When MgPt2Zn2 in C2/m is calculated with r2SCAN meta-GGA, the colour CIELAB (L*) is 79, the colour CIELAB (a*) is 4, the colour CIELAB (b*) is 6 and the colour CIELAB (C*) is 8.
We ran r²SCAN+rVV10 on AlCsSi in P4/nmm and found that its width of hyperbolic range is 0.28 eV and its mean interband ε2 from 800 to 2500 nm is 3.9.
When AgBaPdZn in R3m is calculated with HSE06 hybrid DFT (remark: without LO-TO splitting), the highest zone-center phonon is 163 cm⁻¹.
We ran r²SCAN+rVV10 on Ba2MgS5Sn in Cmc21 (remark: without LO-TO splitting) and found that its highest zone-center phonon is 385 cm⁻¹.
When Ti0.78Hf0.22Ox glass is calculated with r²SCAN+rVV10 (remark: a learned potential made the glass), the density is 5.29 g/cm³.
When a (100) film of FeCo4Ge (about 15 Å thick (on the ordered crystal's own axes), with Pt for the outermost Co) is calculated with SOGGA, the computed band gap is 0.00 eV.
We ran r2SCAN meta-GGA on AsLa7N5 in Cmcm and found that its mean Bader charge (La) is 1.56 e, its mean Bader charge (As) is -1.75 e and its mean Bader charge (N) is -1.83 e.
When Nb2RuSi2 in P4/mbm is calculated with r2SCAN meta-GGA, the interband ε2 (0.5 eV) is 24, the interband ε2 (0.75 eV) is 44, the interband ε2 (1 eV) is 29, the interband ε2 (1.25 eV) is 23, the interband ε2 (1.5 eV) is 23 and the interband ε2 (2 eV) is 25.
We ran r2SCAN meta-GGA on the 237Np nuclear gamma resonance (NGR) spectrum of BeN3NpSr in P21/m and found that its isomer shift against NpAl2 (Np) is -30 mm/s.
When selenium oxydifluoride (SeOF2) in Pca21 (at 2 GPa) is calculated with rVV10, the lowest optical phonon at the zone centre (negative if imaginary) is 39.33 cm⁻¹.
When MoW6 in C2/m (at 6 GPa) is calculated with r2SCAN meta-GGA, the volume is 15.6 Å³ per atom.
We ran DFT (PBEsol) on a neutral Ti vacancy (site 1 of 2) in Ti3Ir2NiInAl2 in Amm2 (27-atom cell) and found that its density of states within about 0.4 eV of the Fermi level is 0.573 states/eV per atom.
We ran r2SCAN meta-GGA on GeNa2NpO6 in P42/m (remark: has imaginary modes; without LO-TO splitting) and found that its highest zone-center phonon is 859 cm⁻¹.
When Ga2B6N5P3 in P3m1 is calculated with M06, the computed smallest direct gap is 2.129 eV.
When Al2Pd4ScTi in P4/mmm is calculated with r2SCAN meta-GGA, the elastic constant (C11) is 233 GPa, the elastic constant (C12) is 99.5 GPa, the elastic constant (C13) is 137 GPa, the elastic constant (C33) is 186 GPa, the elastic constant (C44) is 59.5 GPa and the elastic constant (C66) is 29.6 GPa.
When the Bi 4f photoelectron line of As7BiGa8 in F-43m (reference: bismuth, in space group 166) is calculated with r2SCAN meta-GGA, the binding energy from the valence band top is 156.42 eV, the binding energy shift is -0.58 eV, the initial state part of the shift is -0.81 eV and the screening part of the shift is 0.23 eV.
We ran r2SCAN meta-GGA on Ag2BaMg2 in I4/mmm and found that its nearest neighbours (Mg–Ag) is 2.86 Å and its nearest neighbours (Ba–Ag) is 3.54 Å.
We ran r²SCAN0 on PbTaSe2 in P-6m2 and found that its Debye temperature is 195 K. Measurements on PbTaSe2 (P-6m2) find a Debye temperature of 144 K (single crystal, calorimetric, low-temperature heat capacity).
We ran r²SCAN+rVV10 on AuMnNbS4 in P3m1 and found that its volume is 18.5 Å³ per atom.
When AlGa3 in Cmmm is calculated with r2SCAN meta-GGA, the interband ε2 (0.5 eV) is 220, the interband ε2 (0.75 eV) is 149, the interband ε2 (1 eV) is 88, the interband ε2 (1.25 eV) is 48, the interband ε2 (1.5 eV) is 29 and the interband ε2 (2 eV) is 12.
We ran r²SCAN+SOC on MnPd9Zr2 in P4/mmm and found that its spin magnetisation is 0.27 T.
When V3Ni4Ga2 in P-3m1 is calculated with r2SCAN meta-GGA, the states at the Fermi level is 0.48 per eV per atom.
We ran r2SCAN meta-GGA on ErO6ReSr2 in Fm-3m (remark: 4f levels left out) and found that its computed band gap with spin-orbit coupling is 0.00 eV.
When SbSnTe2 in P4/mmm is calculated with r²SCAN+rVV10, the resistivity times mean free path along worst axis is 11.8 ×10⁻¹⁶ Ω m².